Simulation summary

HSE06 hybrid DFT predicts that CsTlO [C2/m] has a calculated E$_{g}$ (direct) of 2.63 eV, a calculated band-gap energy (incl. SOC) of 2.19 eV and a calculated SOC-corrected minimum direct gap of 2.62 eV.

HSE06 hybrid DFT gives a (11$\bar{2}$0) slab of GaInAg$_{2}$Y$_{4}$ [R$\bar{3}$m] (thickness t = 10.2 Å) a N(E) within ~0.2 eV of E$_{F}$ of 0.518 states/eV per atom.

r2SCAN meta-GGA gives GaPt$_{8}$Fe$_{2}$ [C2/m] a m(Fe) of 3.44 μ_B.

r2SCAN+rVV10 with HSE06 band edges predicts that a vacant selenium site in In$_{2}$Ba$_{4}$Te$_{2}$Se$_{5}$ [P4/mbm] (2a (0, 0, 0), allowed μ$_{i}$ giving the lowest defect ΔH$_{f}$) has a formation energy E$_{f}$ of the defect with charge +2 for a Fermi level at the top of the valence band of -1.60 eV and a formation energy E$_{f}$ of the defect with charge 0 for a Fermi level at the top of the valence band of 2.26 eV.

CHGNet 0.3.0 (machine-learned potential) gives face-centered cubic platinum a VRH shear modulus G of 27.40 GPa, a Young's modulus (Voigt–Reuss–Hill average) of 79.15 GPa, an elastic stiffness coefficient c$_{11}$ of 256.3 GPa, an elastic stiffness coefficient c$_{12}$ of 226.6 GPa, an elastic stiffness coefficient c$_{44}$ of 41.22 GPa and a VRH Poisson's ratio of 0.444. In the lab, it shows a shear modulus of 64 GPa (approximate, depends on sample preparation), a Young's modulus of 165 GPa (298 K), a C11 of 347 GPa (fcc), a C12 of 251 GPa (fcc), a C44 of 76 GPa (fcc) and a Poisson's ratio of 0.38 (fcc).

HSE06 hybrid DFT predicts that BaCd$_{2}$As$_{2}$O$_{8}$ [R$\bar{3}$] has a calculated E$_{g}$ (direct) of 3.80 eV and a calculated band-gap energy (incl. SOC) of 3.78 eV.

r2SCAN+U predicts that NiAgYF$_{6}$ [P$\bar{3}$1c] has a maximum spin moment within an atomic sphere of 1.75 μ_B.

r2SCAN with HSE06 band edges predicts that Sb on Ge's site in stannite Cu2ZnGeSe4 [I-42m] (in the growth that favours it most) has a formation energy E$_{f}$ of the defect with charge +1 for a Fermi level at the top of the valence band of 0.65 eV, a formation energy E$_{f}$ of the defect with charge 0 for a Fermi level at the top of the valence band of 1.15 eV and a formation energy E$_{f}$ of the defect with charge -1 for a Fermi level at the top of the valence band of 2.06 eV.

r2SCAN meta-GGA predicts that La21Mn8C12Bi7 [Fm-3m] has an unsigned on-site spin magnetic moment (Mn, w/ SOC) of 2.52 μ_B.

r2SCAN meta-GGA gives B19 TiPd [Pmma] a percent change in lattice parameter a per 1% change in volume of 0.30, a percent change in lattice parameter b per 1% change in volume of 0.36 and a percent c-axis strain at 1% volumetric strain of 0.34.

DFT (PBEsol) gives Mn3AgN [P-4m2] a N(E) within ~0.4 eV of E$_{F}$ of 0.827 states/eV per atom and a largest on-site spin moment of 2.645 μ_B. In experiments on Mn3AgN (Pm-3m), the ordered moment is 3.1 μB (powder, for Mn, 4.2 K, neutron diffraction).

r2SCAN meta-GGA gives Sn$_{3}$Ge$_{8}$Pb [P3m1] ((11$\bar{2}$0) in-plane biaxial strain of -0.75%) a minimum optical phonon frequency ω$_{min}$ at the Γ point (imaginary modes negative) of 26.75 cm^-1.

r2SCAN meta-GGA gives PtMnSb [F$\bar{4}$3m] a largest site-resolved magnetic moment of 4.12 μ_B, a magnetic polarization J of 0.81 T, a magnitude of the spin polarization at the Fermi level of 43 % and an energy advantage of parallel spin alignment over the best alternative arrangement of 125 meV per magnetic atom. As measured, PtMnSb (F-43m) has an ordered moment of 4.02 μB (half-Heusler, for Mn, spin moment only, XMCD sum rules) and a saturation magnetisation of 0.691 T (bulk value, approximate).

r2SCAN+SOC predicts that NiW$_{2}$B$_{2}$ [Immm] (remark: The undoped crystal's own electrons and holes change the coefficient by 10 μV/K or more up to 10²¹ per cm³ at 300 K, up to 10²¹ at 600 K and up to 10²¹ at 900 K, and the second set's often at heavier doping and lower temperature too. Those values hang on the overlap, and on giving electrons and holes the same relaxation time. r2SCAN can close a real gap. HSE06 gives these bands no gap) has a thermoelectric power of the undoped crystal parallel to the c axis at 300 K of -17 μV K⁻¹, a thermoelectric power of the undoped crystal parallel to the c axis at 600 K of -19 μV K⁻¹ and a thermoelectric power of the undoped crystal parallel to the c axis at 900 K of -24 μV K⁻¹.

r2SCAN+rVV10 with HSE06 band edges predicts that chromium on the copper site in In$_{2}$Cu$_{2}$Te$_{3}$S [C2] has a transition level ε(+/0) measured from the VBM of 0.51 eV and a transition level ε(+/0) measured down from the CBM of 0.48 eV.

r2SCAN+rVV10 gives VAgP$_{2}$S$_{6}$ [P2/c] a one-dimensional r.m.s. amplitude of vibration of silver atoms at 0 K of 0.063 Å, a one-dimensional r.m.s. amplitude of vibration of vanadium atoms at 0 K of 0.048 Å, a one-dimensional r.m.s. amplitude of vibration of phosphorus atoms at 0 K of 0.048 Å and a one-dimensional r.m.s. amplitude of vibration of sulfur atoms at 0 K of 0.056 Å.